[WC] CuZr₂Sb₃ in P4̄m2, No. 115: volume = 21.4 Å³ per atom [experiment: volume 22.51 Å³/atom (diffraction)]